1. rhombohedral Y8P3NSe4 in R-3m: r²SCAN nearest neighbours (Y–N) 2.58 Å, nearest neighbours (Y–P) 2.74 Å, nearest neighbours (Y–Se) 2.90 Å
2. cubic CuZn6AlSe8 in F-43m: r2SCAN+rVV10 mean surface energy of the equilibrium shape 0.51 J/m², share of the equilibrium shape on its main form of face 99 %, flatness of the equilibrium shape 1, elongation of the equilibrium shape 1, sphericity of the equilibrium shape 0.91, formation energy of a 5 nm particle -0.689 eV per atom
3. hexagonal zinc oxide in P63mc, Li at an interstitial site, under the most favorable growth conditions for the defect: r2SCAN with HSE06 band edges formation energy with Fermi level at valence band top (charge +1) -1.73 eV, formation energy with Fermi level at valence band top (charge 0) 0.68 eV
4. tetragonal MnAu5Sb in P4/mmm: r²SCAN theoretical band gap 0.00 eV
5. trigonal Hf3Zr6Ti3Fe2Se4 in P31m, under 3 GPa: r2SCAN+rVV10 volume 17.8 Å³/atom
6. triclinic C8H9Cl2NO4 in P-1: r2SCAN with spin–orbit coupling valence spin splitting 0.00 meV, valence spin splitting coefficient α 0.00 eV Å, conduction spin splitting 0.00 meV, conduction spin splitting coefficient α 0.00 eV Å
7. Bi3O4Br in P4/mmm: MACE-MPA-0 (machine-learned potential) volume 18.9 Å³/atom; vs measured: Bi3O4Br (Pnna): volume = 19.23 Å³/atom (diffraction)
8. tetragonal Y5Sc4Ir4 in I4/m: r²SCAN interband ε2 (0.5 eV) 68, interband ε2 (0.75 eV) 44, interband ε2 (1 eV) 28, interband ε2 (1.25 eV) 24, interband ε2 (1.5 eV) 22, interband ε2 (2 eV) 15